CuSe₃Br (Pmna)
functional: OFR2
incompressibility: 22 GPa

LaZn2Al2 (I4/mmm)
functional: r²SCAN
net magnetization: 0.00 μ_B/atom

rock-salt europium monoxide
functional: vdW-DF2
orientation-averaged shear modulus G: 56.8 GPa
polycrystalline elastic modulus E: 141 GPa
Poisson's ratio of a randomly oriented polycrystal: 0.237
elastic modulus C11: 176 GPa
elastic modulus C12: 45.6 GPa
elastic modulus C13: 45.6 GPa
observed: C11 = 190 GPa (ultrasonic velocity), C12 = 42 GPa (ultrasonic velocity)

Sr₂ZnS₃ (Pnma), interstitial Sr, in the growth that favours it most
functional: r2SCAN with HSE06 band edges
remark: further charges may be stable
formation energy ΔE_f with the Fermi level at the center of the bandgap: 3.29 eV

MgZnSe₂ (I4̄2d), electrons in the conduction band
functional: r2SCAN with spin–orbit coupling
max. power factor/τ (T = 300 K): 1.7 ×10¹⁰ W/(m K² s)
max. power factor/τ (T = 600 K): 4.7 ×10¹⁰ W/(m K² s)
max. power factor/τ (T = 900 K): 8.4 ×10¹⁰ W/(m K² s)

CaPdAgZn (R3m)
functional: r²SCAN
heat of formation: -0.42 eV/atom

Fe₂NiRh (I4/mmm)
functional: r²SCAN
ε_2 at 3 eV excluding the intraband (Drude) term: 19
ε_2 at 5 eV excluding the intraband (Drude) term: 5.7

K₃Ga₂Sb₂ (Immm)
functional: r2SCAN+rVV10
principal component of the electric field gradient at the gallium site: 7.72 ×10²¹ V/m²
EFG asymmetry parameter η at the Ga site: 0.78
absolute value of the nuclear quadrupole coupling constant of gallium: 31.9 MHz
highest ν_NQR(Ga): 17.5 MHz
principal component of the electric field gradient at the antimony site: 15.4 ×10²¹ V/m²
EFG asymmetry parameter η at the Sb site: 0.51

C₁₈H₂₄CdN₁₀O₆ (P1̄)
functional: r2SCAN+rVV10
bulk/shear modulus ratio: 2.41
longitudinal acoustic velocity: 4.01 km/s
shear-wave speed c_s: 2.07 km/s
Debye velocity: 2.32 km/s
Debye temperature: 330 K
minimal lattice thermal conductivity (k_min): 1.0 W/(m K)

Sc4Nb2Al3C3 (C2/c)
functional: r²SCAN
heat of formation: -0.61 eV/atom

zinc-blende beryllium telluride
functional: r²SCAN
incompressibility: 59 GPa
observed: bulk modulus = 66.8 GPa (zinc blende (B3), powder, 300 K)

LaAu₈Al₄ (I4/mmm)
functional: r²SCAN
V/N: 18.0 Å3/atom

Zn₃Mo₂O₉ (P2₁/m), interstitial O
functional: r2SCAN with HSE06 band edges
(0/-) thermodynamic transition level above the valence band edge: 2.08 eV
(0/-) thermodynamic transition level below the conduction band edge: 2.42 eV
(-/2-) thermodynamic transition level above the valence band edge: 2.25 eV
(-/2-) thermodynamic transition level below the conduction band edge: 2.24 eV

Ba3MgPt2O9 (P63/mmc)
functional: r²SCAN
heat of formation: -1.99 eV/atom

ZrW₂MoSe₃S₅ (Pm), -0.5% uniaxial strain along [100]
functional: r2SCAN+D3(BJ)
V/N: 19.9 Å3/atom

ilmenite-type zinc metastannate (R3̄), Li incorporated on the Zn sublattice
functional: r2SCAN with HSE06 band edges
remark: further charges may be stable
emission FWHM at room temperature for electron capture in charge state 0: 0.62 eV

CaMgAu₂ (P4/mmm), +1.2% shear strain between [100] and [001]
functional: vdW-DF
lowest ω_opt(Γ) (< 0 if imaginary): 57.48 cm⁻¹

KNa₄Cu₃Cl₁₂ (Im3̄)
functional: r²SCAN
highest ν_NQR(Cl): 17.2 MHz

GaAsO₃ (R3̄)
functional: r2SCAN+rVV10
interlayer sliding barrier: 2.29 meV Å⁻²
energy barrier for interlayer sliding at the more resistant gap if two exist: 2.29 meV Å⁻²

YRhPd₂Ga₄ (R3̄m)
functional: r²SCAN
worst-axis resistivity scaling figure of merit ρ_0 × λ: 30.2 ×10⁻¹⁶ Ω m²

Ta5Sb4 (I4/m)
functional: r²SCAN
dimensionless electron–phonon coupling (EPC) strength λ: 0.36
percentage of the electron-phonon coupling constant λ from the three lowest branches: 23 %
superconducting T_c: 0.00 K
anisotropic superconducting transition temperature: 0.00 K
electronic specific heat coefficient γ including electron-phonon enhancement: 12 mJ/(K² mol of formula units)
N(E_F) for both spins: 0.42 per eV per atom

Rb6Si10O23 (Amm2)
functional: r²SCAN
single-crystal elastic constant C11: 99.5 GPa
single-crystal elastic constant C12: -0.7 GPa
single-crystal elastic constant C13: 5.4 GPa
single-crystal elastic constant C22: 95.3 GPa
single-crystal elastic constant C23: 34.8 GPa
single-crystal elastic constant C33: 87.9 GPa

beta-gallium oxide, complex formed by Be incorporated on the Ga sublattice and Si incorporated on the Ga sublattice
functional: HSE06
total magnetic moment in charge state +1: 1 μB
total magnetic moment in charge state 0: 0 μB

WRh₅Ir₄ (P1)
functional: r²SCAN
V/N: 14.1 Å3/atom

MgPd₅Al (P4/mmm)
functional: r²SCAN
average atomic basin volume of magnesium from Bader analysis: 5.5 Å3
average atomic basin volume of palladium from Bader analysis: 19.8 Å3
average atomic basin volume of aluminum from Bader analysis: 5.5 Å3

TaTi₃C₄ (Cmmm)
functional: WC
average DOS within approximately ±0.2 eV of the Fermi level: 0.244 states/eV per atom

Ta(111)/single-layer MoTe₂ junction
functional: r2SCAN+rVV10
work of adhesion W_adh for rigid separation: 1.61 J m⁻²
vertical distance between the monolayer and the surface: 2.30 angstrom
contact work function: 3.91 eV
sheet-induced vacuum level shift: 0.379 eV

Sn₃InO (Pm3̄m), -2% biaxial strain in the (001) plane
functional: HSE06
lowest ω_opt(Γ) (< 0 if imaginary): -219.2 cm⁻¹

Na₄CoTeO₆ (P2/c), at 300 K
functional: r2SCAN+U
lattice contribution to the thermal conductivity along a within one grain of size 100 nm: 2.6 W/(m K)
b-axis lattice thermal conductivity of a single 100 nm grain: 2.0 W/(m K)
κ_L along c in a single 100 nm grain: 3.1 W/(m K)

Cu₂MgSiTe₄ (I4̄2m), Fe incorporated on the Mg sublattice, in the growth that favours it most
functional: r2SCAN+rVV10 with HSE06 band edges
remark: further charges may be stable
formation energy ΔE_f with the Fermi level at the center of the bandgap: 0.90 eV

zinc-blende SiGe (F4̄3m), complex formed by B incorporated on the Ge sublattice and B incorporated on the Ge sublattice, an ordered alloy
functional: HSE06
total magnetic moment in charge state -2: 0 μB

Li5UO6 (C2/m)
functional: r²SCAN
nearest-neighbour U–O distance: 2.01 angstrom
nearest-neighbour Li–O distance: 2.07 angstrom